{"formula": "tetragonal ordered HgSn0.5Si0.5P2", "sg": "I-4, #82", "case": "Te_P, 1 in 16", "xc": "HSE06", "calculated widest gap in the density of states around EF [eV]": 0.957, "calculated highest occupied to lowest unoccupied eigenvalue gap [eV]": 0.000}
{"formula": "WMoSeTe3", "sg": "Pmm2", "xc": "HSE06", "calculated widest gap in the density of states around EF [eV]": 1.109, "calculated highest occupied to lowest unoccupied eigenvalue gap [eV]": 1.109}
{"formula": "monoclinic Ag2CO3", "case": "As_C, 16.7% As", "xc": "r²SCAN", "calculated widest gap in the density of states around EF [eV]": 0.310, "calculated highest occupied to lowest unoccupied eigenvalue gap [eV]": 0.000, "lab value": "Ag2CO3 (P21/m): optical gap 2.36 eV (from a Tauc plot for an indirect gap, at an unstated temperature, by diffuse reflectance, on a powder)"}
{"formula": "cubic ordered Mg0.75Cd0.25S", "sg": "P-43m, #215", "xc": "HSE06", "calculated widest gap in the density of states around EF [eV]": 3.804, "calculated highest occupied to lowest unoccupied eigenvalue gap [eV]": 3.804}
{"formula": "trigonal Cd3 Mg3 S4 Te2", "sg": "P3m1, #156", "xc": "B3LYP", "calculated widest gap in the density of states around EF [eV]": 1.230, "calculated highest occupied to lowest unoccupied eigenvalue gap [eV]": 1.230}
{"formula": "rhombohedral ordered Ga2.5Al0.5N2P", "sg": "R3, #146", "case": "neutral N_i, 24-atom cell", "xc": "GW (G0W0@r²SCAN)", "calculated widest gap in the density of states around EF [eV]": 1.291, "calculated highest occupied to lowest unoccupied eigenvalue gap [eV]": 1.291}
{"formula": "rhombohedral Al1 B2 Lu1 O6", "sg": "R-3, #148", "case": "Cl_O, 1 in 24", "xc": "PBE0-1/3", "remark": "doubtful", "calculated widest gap in the density of states around EF [eV]": 4.189}
{"formula": "triclinic Co1 Ge6 Mg7 O21", "sg": "P-1, #2", "case": "close pair", "xc": "r²SCAN", "calculated widest gap in the density of states around EF [eV]": 1.133, "calculated highest occupied to lowest unoccupied eigenvalue gap [eV]": 0.968}
{"formula": "monoclinic Fe1 Li1 O6 Si2", "sg": "C2/c, #15", "case": "Mn_Fe, 1 in 4", "xc": "HSE06", "remark": "not the ground state", "calculated widest gap in the density of states around EF [eV]": 3.239, "calculated highest occupied to lowest unoccupied eigenvalue gap [eV]": 3.239, "total magnetic moment per cell [μ_B]": 19, "maximum spin magnetic moment on a single atom [μ_B]": 4.157}
{"formula": "cubic Hf3N4", "sg": "I-43d, #220", "case": "Pd_Hf, 4.17% Pd", "xc": "r²SCAN0", "remark": "doubtful: the moment doesn't fit the electron count, so bands are partly filled on this k-mesh", "calculated widest gap in the density of states around EF [eV]": 0.905, "calculated highest occupied to lowest unoccupied eigenvalue gap [eV]": 0.000, "total magnetic moment per cell [μ_B]": 0.750, "maximum spin magnetic moment on a single atom [μ_B]": 0.480, "lab value": "undoped Hf3N4 (I-43d): band gap 1.8 eV (at an unstated temperature, by x-ray absorption and emission)"}
{"formula": "monoclinic Cd2 Mg1 S2 Se1", "sg": "Cm, #8", "case": "neutral V_S (site 3 of 4), 36-atom cell", "xc": "DSH", "calculated widest gap in the density of states around EF [eV]": 2.958, "calculated highest occupied to lowest unoccupied eigenvalue gap [eV]": 2.958}
{"formula": "tetragonal Cl2 Rb1", "sg": "I4/mmm, #139", "case": "F_Cl (6-fold site), 1 in 20", "xc": "r²SCAN", "calculated widest gap in the density of states around EF [eV]": 2.768, "calculated highest occupied to lowest unoccupied eigenvalue gap [eV]": 2.768}